Calculated properties

Within DFT (r2SCAN), MoNi$_{9}$Si$_{2}$ [P4/mmm, no. 123] is found to have a volume per atom of 10.8 Å³/atom.
Within r²SCAN+rVV10, SnHfSi$_{2}$O$_{8}$ [Cmmm, no. 65] is found to have a volume per atom of 9.9 Å³/atom.
Within r²SCAN+rVV10, SrGeAs2 [C2/c] is found to have a volume per atom of 26.4 Å³/atom.
Within r²SCAN+U, LiVF$_{3}$ [R3c, no. 161] is found to have a volume per atom of 10.9 Å³/atom.
CaMnRhP$_{2}$ [I-4m2, no. 119] (+0.5% uniaxial strain along [100]) was studied in DFT (r2SCAN), where its volume per atom equals 15.5 Å³/atom.
FeNiP [P-62m, no. 189] was studied in DFT (r2SCAN), where its volume per atom equals 11.2 Å³/atom.
Within DFT (r2SCAN), Hf$_{3}$Pd$_{12}$Ag [P4/mmm, no. 123] is found to have a volume per atom of 15.7 Å³/atom.
Within DFT (r2SCAN), YNiGa4 [Cmcm] is found to have a volume per atom of 16.8 Å³/atom.
HfWS$_{2}$Se$_{2}$ [P-3m1, no. 164] was studied in rVV10, where its volume per atom equals 21.9 Å³/atom.
BeCdSn$_{2}$As$_{4}$ [I-4, no. 82] was studied in DFT (PBEsol), where its volume per atom equals 24.7 Å³/atom.
Within PET-MAD-S 1.6 (machine-learned potential), B3PAsSb [P3m1] (-1.5% biaxial strain in the (0001) plane) is found to have a volume per atom of 14.0 Å³/atom.
GaAlBSb$_{3}$ [Cm, no. 8] (P1 order with 57% unlike pairs) was studied in DFT (r2SCAN), where its volume per atom equals 25.2 Å³/atom.
Ba2SrAu3O6 [C2/m] was studied in MACE-MPA-0 (machine-learned potential), where its volume per atom equals 22.6 Å³/atom.
Within r²SCAN+D3(BJ), Mo$_{3}$PtS$_{7}$Te [Pm, no. 6] (-2.4% uniaxial strain along [100]) is found to have a volume per atom of 19.5 Å³/atom.
columbite-type zinc metavanadate was studied in r²SCAN+U, where its volume per atom equals 10.0 Å³/atom. In the lab, ZnV2O6 (C2) shows a volume of 11.07 Å³/atom (diffraction).
Within DFT (r2SCAN), Sc2ZnIn [P4/mmm] is found to have a volume per atom of 20.3 Å³/atom.
InGa3N2As2 [P3m1] was studied in DFT (r2SCAN), where its volume per atom equals 17.8 Å³/atom.
Ag$_{2}$In$_{2}$SeS$_{3}$ [C2, no. 5] was studied in DFT (r2SCAN), where its volume per atom equals 25.4 Å³/atom.
Within DFT (r2SCAN), frankdicksonite (barium fluoride) is found to have a volume per atom of 19.8 Å³/atom. In the lab, BaF2 (Fm-3m) shows a volume of 19.86 Å³/atom (diffraction).
Within DFT (PBEsol), YScGa$_{2}$N$_{4}$ [R3m, no. 160] is found to have a volume per atom of 11.1 Å³/atom.
monoclinic PbIn2UCl8 [No. 10] was studied in r²SCAN+rVV10, where its volume per atom equals 31.1 Å³/atom.
Within DFT (r2SCAN), VReFe$_{4}$ [F-43m, no. 216] (-2% biaxial strain in the (001) plane) (remark: doubtful) is found to have a volume per atom of 12.1 Å³/atom.
Cd$_{6}$S$_{2}$SeTe$_{3}$ [Cm, no. 8] was studied in hybrid DFT (HSE06), where its volume per atom equals 30.7 Å³/atom.
CaY$_{2}$Ni$_{4}$Al$_{2}$ [C2/m, no. 12] was studied in DFT (r2SCAN), where its volume per atom equals 18.3 Å³/atom.